Simulation summary

Sc10FeRu in P-1 was studied in PET-OMat-S (machine-learned potential), where its volume equals 22 Å³ per atom.
ZnCsBr$_3$ in C2/m was studied in r²SCAN+rVV10, where its volume equals 34 Å³ per atom.
Ti$_2$GeC MAX phase in P6$_3$/mmc was studied in revPBE+D3, where its volume equals 13 Å³ per atom.
Li3WO3H3 in R3 was studied in vdW-DF, where its volume equals 11 Å³ per atom.
Within r²SCAN, Ga$_3$Zn$_5$ in I$\bar{4}$m2 is found to have a volume of 15 Å³ per atom.
B2 InPd was studied in PBE+D3, where its volume equals 17 Å³ per atom.
Within BLYP, fluorite-type YH$_2$ is found to have a volume of 12 Å³ per atom. In experiments on it, the volume is 11.71 Å³/atom (diffraction).
Ta2Nb4As3Bi3 in Cm was studied in r²SCAN, where its volume equals 20 Å³ per atom.
Within vdW-DF3-opt1, TaTe4 in P4/mcc is found to have a volume of 29 Å³ per atom. As measured, TaTe4 (P4cc) has a volume of 28.89 Å³/atom (diffraction).
Ir$_4$Fe$_3$W in C2/m was studied in r²SCAN, where its volume equals 14 Å³ per atom.
ZrAuZn4 in P6/mmm was studied in r²SCAN, where its volume equals 16 Å³ per atom.
Within r²SCAN, BaZn2As2 in P-3m1 is found to have a volume of 24 Å³ per atom. Measurements on BaZn2As2 (Pnma) find a volume of 23.19 Å³/atom (diffraction).